Formula	Symmetry	System	expt.	Theory	Result
AlCrIn₂O₆	R3	-	-	r²SCAN	C33 253.5 GPa; C44 101.7 GPa; maximum local spin moment 2.567 μ_B; orbital magnetic moment of the most magnetic element -0.024 μ_B; polycrystalline Poisson's ratio ν (Hill average) 0.280; longitudinal sound velocity vl (polycrystalline) 7.194 km s⁻¹
alpha-NbO2	I41/a	+0.5% biaxial strain in the (001) plane	unstrained NbO2 (I41/a): volume = 11.72 Å³/atom (diffraction)	MACE-MPA-0 (machine-learned potential)	V/N 12.3 A^3/atom
Zr₂Pd/GaN (0001̄) Schottky junction	-	-	-	r²SCAN	interfacial energy -0.77 J/m^2
pyrite-type osmium ditelluride	-	-	-	r²SCAN	net magnetization 0.00 μB per atom
Mg2SiO4	P-3m1	+0.5% biaxial strain in the (0001) plane	unstrained Mg2SiO4 (Pnma): optical gap = 8.4 eV (optical absorption and reflectivity)	LAK	calculated smallest valence-to-conduction band gap at the same k-point 5.733 eV
BaS₃U	Imma	-	BaS3U (GdFeO3 type, Pnma): density = 5.6 g/cm³ (X-ray density, X-ray powder diffraction)	r2SCAN+rVV10	E_above_hull 30 meV/atom; cohesion energy 5.59 eV per atom; volumetric mass density 5.55 g/cm^3
Ag₅Ga₂	C2/c	-	-	r²SCAN	interband part of Im ε(ω) at a photon energy of 0.5 eV 109; interband part of Im ε(ω) at a photon energy of 0.75 eV 72; interband part of Im ε(ω) at a photon energy of 1 eV 42; interband part of Im ε(ω) at a photon energy of 1.25 eV 28; interband part of Im ε(ω) at a photon energy of 1.5 eV 23; interband part of Im ε(ω) at a photon energy of 2 eV 15
CaMg₁₄Y	P4/mmm	-	-	r²SCAN	CIELAB lightness 91; color coordinate a* 0.00; CIELAB yellow-blue coordinate b* 2; chroma (C*ab) 2
LaRh6GeSb3	P-6m2	-	-	r²SCAN	n(La 5d) per atom summed over filled states 2.3; band center ε_5d − EF of occupied La states -3.18 eV; n(La 4f) per atom summed over filled states 0.2; band center ε_4f − EF of occupied La states -2.07 eV; n(Rh 4d) per atom summed over filled states 8.4; band center ε_4d − EF of occupied Rh states -2.69 eV
(101)-oriented LiNaSbTl surface	P4/nmm	-	-	r²SCAN	E_vac − E_VBM 3.59 eV
AlMo₅W₄	P4/mmm	on the lattice of Ta5W4Al	-	r²SCAN	mean NN distance 2.767 Å; average distance from the Mo site to its first coordination shell 2.957 Å
YTi2O5	Pmmn	-	-	r2SCAN+U	Y-site Vzz -9.28 ×10²¹ V/m²; EFG asymmetry (Y) 0.56; Ti-site Vzz 2.70 ×10²¹ V/m²; EFG asymmetry (Ti) 0.89; absolute value of eQV_zz/h at the titanium nucleus 16.1 MHz; maximum titanium nuclear quadrupole resonance (NQR) frequency 3.16 MHz